crystal, symmetry, case, measured, theory, remark, result
Ag3Au3Ga2, Cmcm, -, -, r²SCAN, -, real part of the dielectric constant at a wavelength of 633 nm -19; imaginary part of the dielectric function at 633 nm 11
rhombohedral Zr3O (0001)/cubic LiTl (111) interface, -, -, -, r2SCAN+rVV10, -, work of separation W_sep 2.31 J m-2; minimum distance across the interface d_min 2.94 angstrom; junction contact potential 0.547 eV
K2GeTe4, P21/c, -, -, r2SCAN+rVV10, -, conduction-band density-of-states effective mass 1.3 m_0; electron effective density of states (Nc) at room temperature 3.7e+19 cm⁻³; gap to the next-higher conduction band 0.05 eV; hole effective mass 1.9 m_0; hole DOS mass m_dh 3.5 m_0; N_V (300 K) 1.6e+20 cm⁻³
V4OF11, "P1, #1", -, -, r2SCAN+U, -, Curie temp. 16 K; magnetic transition temperature from mean-field theory (MFT) 232 K; θ_CW 109 K; spin-wave bandwidth 181 meV
C12H14CaN8, "P21/c, #14", -, -, r2SCAN+rVV10, -, "carbon 2p occupation number per atom 2.7; carbon 2p band centre (filled states only, valence band top at zero) -4.95 eV; nitrogen 2p occupation number per atom 3.7; nitrogen 2p band centre (filled states only, valence band top at zero) -4.24 eV; hydrogen 1s occupation number per atom 0.7; hydrogen 1s band centre (filled states only, valence band top at zero) -6.91 eV"
scheelite-type calcium selenate, -, p-type conduction, -, r2SCAN + spin-orbit coupling, "The holes are so heavy that they may hop rather than move in bands, which the calculation assumes", peak τ-scaled power factor σS²/τ at room temperature 19 ×10¹⁰ W/(m K² s); peak τ-scaled power factor σS²/τ at 600 K 21 ×10¹⁰ W/(m K² s); peak τ-scaled power factor σS²/τ at 900 K 22 ×10¹⁰ W/(m K² s)
CdZn3S4, "P-43m, #215", "interstitial sulfur, Δμ at the growth limit of lowest defect ΔH_f", -, r2SCAN with HSE06 band edges, -, E_form at the VBM (q = +2) 0.81 eV; E_form at the VBM (q = +1) 1.32 eV; E_form at the VBM (q = 0) 2.00 eV; E_form at the VBM (q = -1) 5.08 eV; E_form at the VBM (q = -2) 8.17 eV
Ba2CeSbO6, "C2/m, #12", T = 300 K, -, r2SCAN+U, -, lattice thermal conductivity κ_L of an individual 100 nm crystallite along the a axis 1.5 W/mK; grain-interior phonon thermal conductivity parallel to b at 100 nm grain size 1.6 W/mK; lattice thermal conductivity along the c axis within a single 100 nm grain 1.7 W/mK
MgNbOsAl, "F-43m, #216", -, -, r²SCAN, -, vibrational free energy at 50 K 43 meV atom⁻¹; vibrational free energy at 100 K 41 meV atom⁻¹; vibrational free energy at 200 K 28 meV atom⁻¹; vibrational free energy at 298 K 6 meV atom⁻¹; vibrational free energy at 600 K -104 meV atom⁻¹; vibrational free energy at 1000 K -308 meV atom⁻¹
Sc2Co3Al, "P63/mmc, #194", -, -, r²SCAN, -, Curie temp. 789 K; magnetic transition temperature from mean-field theory (MFT) 1340 K; θ_CW 1340 K; spin-wave bandwidth 876 meV
Bi2S3, R-3c, -, "Bi2S3 (Pnma): cohesive energy = 1393.7 kJ/mol (298.15 K, enthalpy of atomisation at 298 K); Bi2S3 (orthorhombic, Pnma): density = 6.81 g/cm³, formation enthalpy = -143.1 kJ/mol (298 K)", r2SCAN+rVV10, -, distance to the convex hull 62 meV atom⁻¹; E_coh 3.26 eV per atom; crystal density 6.24 g cm⁻³; formation energy per atom including spin-orbit coupling -0.255 eV per atom
europium dicarbide, "I4/mmm, #139", under biaxial strain of +3% in the (001) plane, "unstrained EuC2 (C2/c): saturation moment per atom = 2.233 μB (ceramic, 2.5 K, vibrating sample magnetometry up to 14 T)", PBEsol+U+SOC, doubtful: the result may owe much to the strain of another method's geometry, net magnetic moment μ 2.29 μB/atom
Cs2W3O9(TeO3), "P63, #173", -, -, "r2SCAN+rVV10, Reuss's bound, as under hydrostatic pressure", -, bulk modulus B 54 GPa
MgNi2F6, P-31m, -, -, r2SCAN+U, -, conduction-band density-of-states effective mass 32 m_0; electron effective density of states (Nc) at room temperature 4.5e+21 cm⁻³; energy offset of the next same-spin conduction band 0.04 eV; hole effective mass 27 m_0; hole DOS mass m_dh 26 m_0; N_V (300 K) 3.3e+21 cm⁻³
CaZnCdWO6, "R3, #146", -, -, DFT-LDA, -, directionally averaged hole effective mass (harmonic mean) 2.565 m_0
Al (111)–1L WSSe (Se side down) interface, -, -, -, r2SCAN+rVV10 with HSE06 band edges, "this method failed a lab check: a barrier's change between two contacts, against spectra", n-type barrier height 0.883 eV; p-type barrier height 1.047 eV
Ba7Ca2Mn3Cr2O20, C2/m, "(001) surface, ending in O over half a plane of Ba and Cr, from the bulk band edges", -, HSE, -, surface electron affinity χ 2.77 eV
Sr2GaSbS5, "Cmc21, #36", -, -, r²SCAN, -, crystal density 4.02 g cm⁻³
Sc2MoRu3, "Cmmm, #65", -, -, r²SCAN, -, absorptive part of the interband relative permittivity at 0.5 eV 38; absorptive part of the interband relative permittivity at 0.75 eV 35; absorptive part of the interband relative permittivity at 1 eV 33; absorptive part of the interband relative permittivity at 1.25 eV 29; absorptive part of the interband relative permittivity at 1.5 eV 34; absorptive part of the interband relative permittivity at 2 eV 36
Cu3Ga, "I4/mmm, #139", -, -, r²SCAN, -, unscreened Drude plasma energy 9.22 eV; −ε′/ε″ (633 nm) 1.8; solar energy absorption of an opaque layer 20 %; daylight transmittance of a 10 nm film 42 %; average interband dielectric loss factor ε″ over the 800–2500 nm band 6.0
Au3Cu2Ag, "C2/m, #12", -, -, MS1, -, D(E) averaged from about 0.4 eV below to about 0.4 eV above E_F 0.264 states/eV per atom
In3SeBr7, "P3m1, #156", -, -, r2SCAN+rVV10, -, effective mass of electrons in the (001) plane 0.35 m_0; effective electron mass in the c direction 0.57 m_0
PrSiS3, P21/c, -, -, r²SCAN, -, average volume per atom 22.9 Å3/atom
"tetragonal MoSi2 (110)/cubic ScF3 (110) interface, lattice match 2", -, -, -, r2SCAN+rVV10, this method failed a lab check: work of separation, work of separation W_sep 0.629 J m-2